First-principles data

PdAu17In9 [I4mm] by HSE → N(E) within ~0.4 eV of E_F 0.286 states/eV per atom
Mn4H7 [P21/m], temperature: 300, grain: 20 by Boltzmann equation in r²SCAN+rVV10 → mean fractional phonon linewidth at room temperature from r²SCAN Boltzmann transport calculations 8.00 %, off-diagonal share of the lattice thermal conductivity at room temperature from r2SCAN Boltzmann transport 11.07 %
CO2 [P42/mnm], at 2 GPa by rVV10 → volume 12.3 A^3/atom [experimental value: CO2 (Pa-3) at ambient pressure: volume 14.82 Å³/atom (150 K, diffraction)]
LaZn [Pmma] by r²SCAN → imaginary part of the interband dielectric function at 0.5 eV 48, imaginary part of the interband dielectric function at 0.75 eV 34, imaginary part of the interband dielectric function at 1 eV 34, imaginary part of the interband dielectric function at 1.25 eV 35, imaginary part of the interband dielectric function at 1.5 eV 30, imaginary part of the interband dielectric function at 2 eV 20
Ti₃Cu₂O₈ [C2/m] by r²SCAN → axial strain ε_a (%) at a volume strain of 1% 0.65, percent change in lattice parameter b per 1% change in volume 0.17, percentage lattice strain Δc/c at 1% volume dilatation 0.25
Y5ScRh6 [Cmmm] by r²SCAN → real part ε_1 of the complex permittivity for 633 nm light -4.6, imaginary permittivity ε″ at 633 nm 9.1
Hg₄Se₃S [Cc] by LDA → electron effective mass 0.28 m₀
CsTi3Sb4Te [P6/mmm] by r²SCAN+rVV10 → volume 28.8 A^3/atom
InPSe3S [P1] by r²SCAN → fixed-lattice dE_VBM/dT at room temperature 0.28 meV/K, VBM ZPR (fixed lattice) 45 meV, VB edge energy shift ΔE_v at room temperature excluding lattice expansion 108 meV
Ni₅GeB [P4/mmm] by r²SCAN (remark: metallic, and in good metals electrons carry most of the heat) → B/G ratio 2.65, longitudinal sound velocity v_L 6.26 km s⁻¹, transverse wave speed c_T 3.13 km s⁻¹, average sound velocity 3.52 km s⁻¹, Θ_D 481 K, κ_ph,min 1.5 W/(m·K)
RhAsTe [P213] by HSE → computed smallest direct gap 1.401 eV
GeBrF [P2₁/m] by r²SCAN+rVV10 → computed bandgap 2.74 eV
rock-salt VN [Fm-3m] by vdW-DF-cx → net magnetic moment μ 0.00 μB per atom
TiZrHf₂N₄ [P3m1] by HSE → computed bandgap 0.00 eV
AlBiTeCl₄ [I4̄] by HSE → electronic part of the relative permittivity (ε_el) 3.87, refractive index 1.97, optical birefringence 0.014, normal-incidence reflectance below the band gap 0.106, high-frequency polarizability α_∞ 24.9 Å³ per formula unit
Co₂Nb₄C [Fd3̄m] by r²SCAN → g(E_F) 0.72 per eV per atom
NiRhPd4 [C2/m] by r²SCAN + SOC → anisotropy constant K 2.07 MJ/m³, MAE 0.55 meV per magnetic atom, μ₀H_K 11 T, magnetic hardness parameter κ 3.38, upper bound on (BH)_max 45 kJ/m³, spin magnetization 0.48 T
Pt₆VTa [P4/mmm] by r²SCAN → heat of formation -0.64 eV per atom
Rb₃GePSe₇ [P1̄] by r²SCAN + SOC → VB spin splitting 0.00 meV, valence-band spin-splitting coefficient α 0.00 eV Å, conduction-electron spin splitting 0.00 meV, conduction-band spin-splitting coefficient α 0.00 eV Å
InNa₃K₂Cl₆ [C2/m] by r²SCAN+rVV10 → potassium 3p occupation number per atom 6.0, K 3p-band center vs. VBM (occupied states) -12.72 eV, indium 5s occupation number per atom 1.9, In 5s-band center vs. VBM (occupied states) -2.13 eV, indium 5p occupation number per atom 0.8, chlorine 3p occupation number per atom 5.7
amorphous Zn54Mg27Al19 oxide by r²SCAN+rVV10 (remark: a learned potential made the glass) → harmonic c_V at 100 K 0.249 J g⁻¹ K⁻¹, harmonic c_V at 150 K 0.377 J g⁻¹ K⁻¹, harmonic c_V at 200 K 0.478 J g⁻¹ K⁻¹, harmonic c_V at 250 K 0.554 J g⁻¹ K⁻¹, harmonic c_V at room temperature 0.609 J g⁻¹ K⁻¹, harmonic c_V at 400 K 0.681 J g⁻¹ K⁻¹
ULa₃Rb₃S₈ [R3̄m] by r²SCAN+rVV10 shifted to the HSE06 gap → index of refraction at 589 nm for light polarized perpendicular to the c-axis 2.14, refractive index for 589 nm light polarised parallel to the c-axis 1.95
Ga2Te3 [Imm2] by HSE06 + SOC → 600 K thermoelectric power (TEP) without doping -254 uV/K, 900 K thermoelectric power (TEP) without doping -201 uV/K
Al₃PtBa [I4mm] by r²SCAN → volume 22.2 A^3/atom
InCdLa₂ [Fm3̄m] by r²SCAN → computed bandgap 0.00 eV
SrCu3O4 [Cmmm], (120) surface, ending in SrCu3O4 over SrCu3O4 by r²SCAN → bulk CBM minus lowest unoccupied surface-state energy 0.29 eV, average surface stress (f_xx + f_yy)/2 (positive in tension) 2.7 N/m
InSrPbSbO₆ [F4̄3m] by GGA-PBEsol → computed bandgap 1.39 eV
MgBiRbTe₃ [P2₁/m] by r²SCAN+rVV10 → mean Bader effective charge Q_B of Rb 0.80 e, mean Bader effective charge Q_B of Bi 0.85 e, mean Bader effective charge Q_B of Mg 1.59 e, mean Bader effective charge Q_B of Te -1.08 e
AlCuF₅ [C2/c] by r²SCAN+U → shear modulus G 43 GPa, Young's modulus 105 GPa
LaAu2Ga2 [P4/nmm] by r²SCAN → unscreened Drude plasma energy 4.94 eV, minimum unscreened ħω_p over polarizations 3.92 eV, lowest plasmon energy 11.63 eV, plasmonic quality factor −ε_1/ε_2 at 633 nm 0.27, α_s (opaque sample) 38 %, visible light transmittance of a 10 nm film 28 %
Sn₂AuLa₈ [C2/m] by r²SCAN → heat of formation -0.53 eV per atom
CoZnCaF₆ [P3̄1c] by r²SCAN+U → calcium electric field gradient (V_zz) -0.41 ×10²¹ V/m², electric field gradient asymmetry η at the calcium nucleus 0.00, Ca NQCC (absolute value) 0.406 MHz, highest-frequency Ca NQR line 0.087 MHz, zinc electric field gradient (V_zz) 1.34 ×10²¹ V/m², electric field gradient asymmetry η at the zinc nucleus 0.00